Computed values

When CdCr2S4 (Fd-3m) is measured, the saturation moment per atom is 0.8286 μB (single crystal, 4.5 K, SQUID magnetometry at 1 T). According to vdW-DF2, spinel CdCr2S4 (Fd-3m) has a magnetic moment of 0.86 μB/atom.

According to r²SCAN, Ag2RhHfO5 (P21) has a magnetic moment of 0.00 μB/atom.